First-principles data

w-BN (at 4 GPa) was studied in PET-OMAD-S (machine-learned potential), where its shear modulus (Hill average) equals 365.5 GPa, its Young's modulus (Hill average) equals 833.2 GPa, its elastic constant C11 equals 905.4 GPa, its elastic constant C12 equals 177.9 GPa, its elastic constant C13 equals 63.10 GPa and its elastic constant C33 equals 1050 GPa. Experiment gives BN (phase not stated) at ambient pressure a Young's modulus of 33.9 GPa (ceramic, 296 K, hot-pressed, perpendicular orientation). Experiment gives BN (zincblende, F-43m) at ambient pressure a shear modulus of 399 GPa (single crystal, Brillouin scattering).